{"formula": "Li3AlGeO5", "sg": "Pna21", "xc": "r²SCAN", "remark": "signs depend on the cell's orientation", "Pockels coefficient (r33) [pm/V]": 1.85, "Pockels coefficient (r42) [pm/V]": -0.65, "Pockels coefficient (r23) [pm/V]": -0.45, "Pockels coefficient (r51) [pm/V]": -0.44, "Pockels coefficient (r13) [pm/V]": -0.33}
{"formula": "C14H16N2S4", "sg": "C2/c", "xc": "r2SCAN+rVV10 shifted to the HSE06 gap", "onset of direct absorption at 1 per μm [eV]": 4.55, "theoretical onset above band gap [eV]": 0.17, "onset of direct absorption at 10 per μm [eV]": 4.90, "direct absorption at 589 nm [per μm]": 0.00, "efficiency of an ideal solar cell 0.5 μm thick by direct absorption [%]": 0.0}
{"formula": "orthorhombic Sr₂Pd₆BiP", "sg": "Pmmn", "xc": "r²SCAN", "field gradient Vzz (Sr) [×10²¹ V/m²]": 1.22, "field gradient's asymmetry (Sr)": 0.06, "quadrupole coupling size (Sr) [MHz]": 9.03, "highest NQR line (Sr) [MHz]": 1.50, "field gradient Vzz (Bi) [×10²¹ V/m²]": 31.5, "field gradient's asymmetry (Bi)": 0.87}
{"formula": "SrBe3O4", "sg": "P-62c", "case": "temperature: 300", "xc": "Boltzmann equation in r2SCAN", "mean lattice thermal conductivity in r2SCAN at 300 K [W/(m K)]": 9.11, "lattice thermal conductivity in its worst direction at 300 K by the Boltzmann equation in r2SCAN [W/(m K)]": 8.84, "ratio of the best direction's lattice thermal conductivity to the worst's at 300 K by the Boltzmann equation in r2SCAN": 1.05, "mean width of the phonons, as a share of their frequency, in r2SCAN at 300 K [%]": 1.8, "share of the lattice thermal conductivity that is tunnelling between modes at 300 K by the Boltzmann equation in r2SCAN [%]": 5.21}
{"formula": "rhombohedral Cd₄ZnS₅", "sg": "R3m", "xc": "Boltzmann transport at a constant relaxation time (r2SCAN's bands fitted to HSE06's, with spin-orbit coupling)", "ratio of the best axis's peak power factor with electrons at 600 K to the worst axis's at that doping": 1.1, "ratio of the best axis's peak power factor with holes at 600 K to the worst axis's at that doping": 1.8, "complexity factor with 10²¹ holes per cm³ at 600 K": 1.9}
{"formula": "VHfS4", "sg": "P-6m2", "xc": "MS-B86bl", "remark": "doubtful: it includes the strain energy of another functional's geometry", "energy of formation [eV per atom]": -0.99}
{"formula": "monoclinic Ca₂VO₃(AsO₄)", "sg": "Cm", "case": "electrons as charge carriers", "xc": "r2SCAN with spin–orbit coupling", "remark": "The electrons are so heavy that they may hop rather than move in bands, which the calculation assumes", "Seebeck coefficient at 600 K (doping 1e+18 per cm³) [μV/K]": -852, "Seebeck coefficient at 600 K (doping 1e+19 per cm³) [μV/K]": -654, "Seebeck coefficient at 600 K (doping 1e+20 per cm³) [μV/K]": -455, "Seebeck coefficient at 600 K (doping 1e+21 per cm³) [μV/K]": -256}
{"formula": "tetragonal MgPdPt₄As", "sg": "P4/mmm", "xc": "r²SCAN", "interband ε2 (3 eV)": 14, "interband ε2 (5 eV)": 6.2}
{"formula": "AsAlNSb", "sg": "P3m1", "xc": "DFT-LDA", "energy of formation [eV per atom]": 0.30}
{"formula": "LaCu2Al", "sg": "R-3m", "xc": "r²SCAN", "states at the Fermi level per eV per atom of its element (La 5d)": 1.35, "states at the Fermi level per eV per atom of its element (La 4f)": 0.088, "states at the Fermi level per eV per atom of its element (Cu 3d)": 0.10, "states at the Fermi level per eV per atom of its element (Al 3p)": 0.69}
{"formula": "KSrVO4", "sg": "Pnma", "xc": "r²SCAN", "energy of formation [eV per atom]": -2.88}
{"formula": "cubic tantalum(IV) oxide", "sg": "Fm3̄m", "xc": "GGA-PBEsol", "volume [Å³ per atom]": 10.1, "observed": "TaO2 (I41/a): volume = 11.31 Å³/atom (diffraction)"}
{"formula": "hexagonal BaCuSb", "sg": "P6₃/mmc", "case": "valence-band holes", "xc": "r2SCAN with spin–orbit coupling", "remark": "The undoped crystal's own electrons and holes change the coefficient by 10 μV/K or more up to 10²⁰ per cm³ at 300 K, up to 10²⁰ at 600 K and up to 10²⁰ at 900 K, and the second set's often at heavier doping and lower temperature too. Those values, of which some even have their sign reversed, hang on the overlap, and on giving electrons and holes the same relaxation time. r2SCAN can close a real gap. HSE06 gives these bands no gap", "Seebeck coefficient at 300 K (doping 1e+18 per cm³) [μV/K]": -16, "Seebeck coefficient at 300 K (doping 1e+19 per cm³) [μV/K]": -12, "Seebeck coefficient at 300 K (doping 1e+20 per cm³) [μV/K]": 29, "Seebeck coefficient at 300 K (doping 1e+21 per cm³) [μV/K]": 15}
{"formula": "rhombohedral K₃TeO₃F₃", "sg": "R3", "case": "(0001) plane strained biaxially by +3%", "xc": "HSE", "mean electron mass [electron masses]": 0.68}
{"formula": "tetragonal HgTaPd", "sg": "P4/nmm", "xc": "r²SCAN", "density of states within about 0.2 eV of the Fermi level [states/eV per atom]": 0.402}
{"formula": "rhombohedral Mg₄GeSi", "sg": "R3̄m", "xc": "r²SCAN", "shear modulus [GPa]": 50.4, "Young's modulus [GPa]": 117, "Poisson ratio": 0.16, "density [g/cm³]": 2.57, "hydrostatic bulk modulus [GPa]": 57.0, "universal anisotropy index": 0.00}
{"formula": "orthorhombic strontium bismuth tantalum oxide", "sg": "Cmc2₁", "xc": "r2SCAN and r2SCAN+rVV10", "static permittivity": 34.4, "observed": "static permittivity = 180 (Aurivillius, 298 K, approximate value)"}
{"formula": "hexagonal RbInTe", "sg": "P6₃mc", "xc": "G0W0 with spin-orbit coupling", "theoretical band gap [eV]": 1.77}
{"formula": "tetragonal Ta₂FePtSn₂", "sg": "I4̄2d", "case": "temperature: 600 K", "xc": "r²SCAN", "frequency below which heat is carried in 100 nm grains (50%) [cm-1]": 66, "frequency below which heat is carried in 100 nm grains (90%) [cm-1]": 136}
{"formula": "orthorhombic Pt₂ZrSi", "sg": "Cmcm", "xc": "r²SCAN", "states at Fermi level with spin-orbit coupling [per eV per atom]": 0.36, "cohesive energy with spin-orbit coupling [eV/atom]": 6.25}
{"formula": "GaCrO3", "sg": "R-3", "xc": "HSEsol", "net moment [μB per atom]": 0.00}
{"formula": "cubic Pt₃In₇", "sg": "Im3̄m", "xc": "r2SCAN with spin–orbit coupling", "remark": "The undoped crystal's own electrons and holes change the coefficient by 10 μV/K or more up to 10²¹ per cm³ at 300 K, up to 10²¹ at 600 K and up to 10²¹ at 900 K, and the second set's often at heavier doping and lower temperature too. Those values, of which some even have their sign reversed, hang on the overlap, and on giving electrons and holes the same relaxation time. HSE06 gives these bands no gap", "undoped Seebeck coefficient with scattering by density of states (300 K) [μV/K]": -6, "undoped Seebeck coefficient with scattering by density of states (600 K) [μV/K]": -16, "undoped Seebeck coefficient with scattering by density of states (900 K) [μV/K]": -22}
{"formula": "Ru2Cl5I", "sg": "Amm2", "case": "neutral Cl vacancy (site 2 of 3), 32-atom cell", "xc": "HSE06+D3(BJ)", "density of states within about 0.4 eV of the Fermi level [states/eV per atom]": 0.303}
{"formula": "orthorhombic MoCr₂MnB₄", "sg": "Pmm2", "xc": "r²SCAN", "energy of formation [eV per atom]": -0.42}
{"formula": "Ti8Al4CN3", "sg": "P-3m1", "case": "-3% uniaxial strain along [1-100], other dimensions held", "xc": "GGA-PBEsol", "density of states within about 0.4 eV of the Fermi level [states/eV per atom]": 0.423, "energy relative to the unstrained cell [meV/atom]": 12.51, "uniaxial stress, positive in tension [GPa]": -10.61}
{"formula": "triclinic C₁₆H₄N₄Cl₄", "sg": "P1̄", "xc": "r2SCAN+rVV10", "mean electron mass [electron masses]": 4.10}
{"formula": "triclinic CdC₇H₂O₆·3H₂O", "sg": "P1", "xc": "r²SCAN", "remark": "signs depend on the cell's orientation", "piezoelectric stress coefficient (e31) [C/m²]": 0.42, "piezoelectric stress coefficient (e32) [C/m²]": 0.22, "piezoelectric stress coefficient (e33) [C/m²]": -0.10, "piezoelectric stress coefficient (e34) [C/m²]": 0.09, "piezoelectric stress coefficient (e35) [C/m²]": -0.10, "piezoelectric stress coefficient (e36) [C/m²]": -0.21}
{"formula": "tetragonal platinum", "sg": "I4/mmm", "xc": "r²SCAN", "elastic constant (C11) [GPa]": 291, "elastic constant (C12) [GPa]": 271, "elastic constant (C13) [GPa]": 194, "elastic constant (C33) [GPa]": 518, "elastic constant (C44) [GPa]": 107, "elastic constant (C66) [GPa]": 151}
{"formula": "tetragonal ZnCo₂In", "sg": "P4/mmm", "xc": "SevenNet-0 (machine-learned potential)", "remark": "doubtful: it relaxed to a cell whose proportions differ from the given one's by over 8%; without LO-TO splitting", "top optical phonon [cm⁻¹]": 225}
{"formula": "LaAuGa", "sg": "P-6m2", "xc": "r²SCAN", "mean Bader basin volume (La) [Å³]": 22.1, "mean Bader basin volume (Au) [Å³]": 28.0, "mean Bader basin volume (Ga) [Å³]": 20.8}
{"formula": "tetragonal CuGa₂AsTe₂", "sg": "I4̄m2", "case": "temperature: 600 K", "xc": "r2SCAN+rVV10", "median free path (heat carriers) [nm]": 53, "median speed (heat carriers) [km/s]": 2.1, "median lifetime (heat carriers) [ps]": 23}
{"formula": "orthorhombic La₂NiGe₃", "sg": "Pmm2", "xc": "PET-OMat-S (machine-learned potential)", "energy of formation [eV per atom]": -0.79}